When amorphous As8Se87S5 is calculated with r²SCAN+rVV10 (remark: a learned potential made the glass; this method failed its lab check; its conductivities tend to be low), the harmonic Allen-Feldman heat conductivity at 300 K is 0.135 W/(m·K) and the thermal diffusivity coefficient at 300 K is 0.105 mm²/s.
Measurements on Lu2Ge2O7 (P41212) find a volume of 12.57 Å³/atom (diffraction). When cubic lutetium pyrogermanate is calculated with HSE06, the volume per atom is 10.8 A^3/atom.
When Co5Hf [Cmmm] is calculated with r2SCAN, the magnetisation μ0M is 1.10 T and the spin polarization of the density of states at the Fermi level is -57 %.
We ran r²SCAN+rVV10 on amorphous SiO2–La2O3–TiO2 (68.3 mol% SiO2, 22 mol% La2O3, 9.8 mol% TiO2) (remark: a learned potential made the glass) and found that its density is 4.09 g/cm^3.